Calculated properties

orthorhombic NbPd2 (space group Immm) by r2SCAN, at 300 K with vibrations -> vibrationally corrected r²SCAN volume at 300 K 15.72 Å^3/atom
orthorhombic ErNi5B2 (space group Immm) by r2SCAN, at 300 K with vibrations -> vibrationally corrected r²SCAN volume at 300 K 10.98 Å^3/atom
TlRaO3 (space group I4/mcm) by r2SCAN, at 300 K with vibrations -> vibrationally corrected r²SCAN volume at 300 K 16.69 Å^3/atom
NiS (space group P213) by r2SCAN, at 300 K with vibrations -> vibrationally corrected r²SCAN volume at 300 K 15.41 Å^3/atom; vs lab value: NiS (R3m): volume = 14.02 Å³/atom (diffraction)